[r²SCAN] caustic soda (NaOH) (space group Pmn21): volume per atom = 11.6 Å³/atom [measured: NaOH (P21/m): volume 10.98 Å³/atom (diffraction)]
[GGA-PBEsol] 2H-carborundum (space group P63mc), (10-10)-oriented surface, 13.3 Å film, hydrogen-capped: surface ionization potential (IP) = 4.92 eV
[r2SCAN+rVV10] potassium tellurate(VI) (K2TeO4) (space group I4/mmm): ρ = 4.36 g cm⁻³, ΔE vs. competing phases = -68 meV/atom, energy of cohesion = 3.86 eV atom⁻¹
[r²SCAN] vanadium antimonate (VSbO4) (space group Pnna): ρ = 5.24 g cm⁻³, energy of cohesion = 5.15 eV atom⁻¹ [measured: VSbO4 (P42/mnm): density 5980 kg/m³]